DFT results

[HSE06] Al₄CO₄ [Cmc2₁, no. 36]: calculated least direct gap = 5.31 eV
[HSE06] GaO₂H [P2₁2₁2₁, no. 19]: calculated least direct gap = 5.35 eV [measured: GaO2H (Pnma): band gap 4.9 eV (nanostructure, UV-vis absorption)]
[HSE06] MgB₄C₂N₂ [P2₁2₁2, no. 18]: calculated least direct gap = 2.70 eV
[HSE06] TaMg₅O₃N₃ [C2/m, no. 12]: calculated least direct gap = 3.41 eV, calculated band gap with spin-orbit coupling = 2.76 eV
[HSE06] TaCsN₂ [I4̄2d, no. 122]: calculated least direct gap = 3.26 eV [measured: TaCsN2 (Fd-3m): band gap 2.2 eV (powder, diffuse reflectance)]
[r²SCAN+rVV10] AuRb₂BrF₈ [Immm, no. 71]: calculated least direct gap = 2.62 eV
[HSE06] Hg₂P₃Cl [C2/c, no. 15]: calculated least direct gap = 2.30 eV
[r²SCANh] TaLuO₄ [I4₁/a, no. 88]: calculated least direct gap = 5.94 eV, density = 9.85 g/cm³, energy above competing phases = 15 meV/atom [measured: TaLuO4 (phase not stated): density 9.75 g/cm³]
[r²SCAN+rVV10] CdCl2-type CoCl₂: calculated least direct gap = 1.60 eV [measured: optical gap 3.35 eV (single crystal, charge-transfer absorption edge)]
[HSE06] Mg₂CaAs₂ [P3̄m1, no. 164]: calculated least direct gap = 2.42 eV
[r2SCAN] NbScO₄ [I4₁/a, no. 88], no spin: calculated least direct gap = 4.09 eV [measured: NbScO4 (monoclinic wolframite-type, P2/c): band gap 4.8 eV (powder, UV-vis diffuse reflectance)]
[r²SCAN+rVV10] Rb2Te [P-3m1]: calculated least direct gap = 2.05 eV
[HSE06] AlScCs₂S₄ [C2, no. 5]: calculated least direct gap = 4.07 eV
[HSE06] SnThI₆ [P3̄1c, no. 163]: calculated least direct gap = 2.64 eV
[HSE06] Al₃FeO₆ [Pm, no. 6]: calculated least direct gap = 3.85 eV
[HSE06] InBiSe₂I [R3m, no. 160]: calculated least direct gap = 1.43 eV